r²SCAN+U gives Sr₃Mn₂IrO₉ (P3̄m1) a Mn-projected spin moment magnitude from a calculation with spin-orbit coupling of 3.29 μB, an Ir-projected spin moment magnitude from a calculation with spin-orbit coupling of 0.87 μB, an O-projected spin moment magnitude from a calculation with spin-orbit coupling of 0.11 μB and a net spin moment μS from a spin-orbit calculation of 5.18 μB per formula unit.
r²SCAN+rVV10 gives C₈H₁₃NO₅S (Cmc2₁) a bandgap pressure coefficient αP of -113 meV/GPa, a calculated change in band gap per unit volumetric strain of 1.50 eV, a calculated volume deformation potential of the minimum direct band gap of 1.27 eV and a bulk modulus of elasticity of 13.3 GPa.
r2SCAN meta-GGA gives Sc5TiN6 (C2/m) a formation enthalpy of -2.15 eV/atom.
r2SCAN meta-GGA predicts that La₂ScZrP₄ (P2/m) has a calculated bandgap of 0.00 eV.
HSEsol gives antimony telluroiodide (C2/m) a formation enthalpy of -0.26 eV/atom. Measurements on it find a formation enthalpy of -55.9 kJ/mol (at 298 K, by electromotive force measurements).
r2SCAN meta-GGA gives Cs₄AmO₅ (I4) a principal EFG component Vzz at the Cs site of 12.6 ×10²¹ V/m², a ηQ(Cs) of 0.96, a size of the Cs NMR quadrupolar coupling CQ of 1.04 MHz and a highest NQR transition frequency for Cs of 0.201 MHz.
r2SCAN meta-GGA predicts that K₂Y₄Cu₄Se₉ (C2/m) has a K phonon band center of 111 cm⁻¹, an Y phonon band center of 139 cm⁻¹, a Cu phonon band center of 107 cm⁻¹ and a Se phonon band center of 141 cm⁻¹.
r²SCAN with HSE06 band edges predicts that the HfGe/3C-SiC(110) contact (remark: this method failed its lab check) has an n-type barrier height of 0.78 eV and a p-type barrier height of 1.44 eV.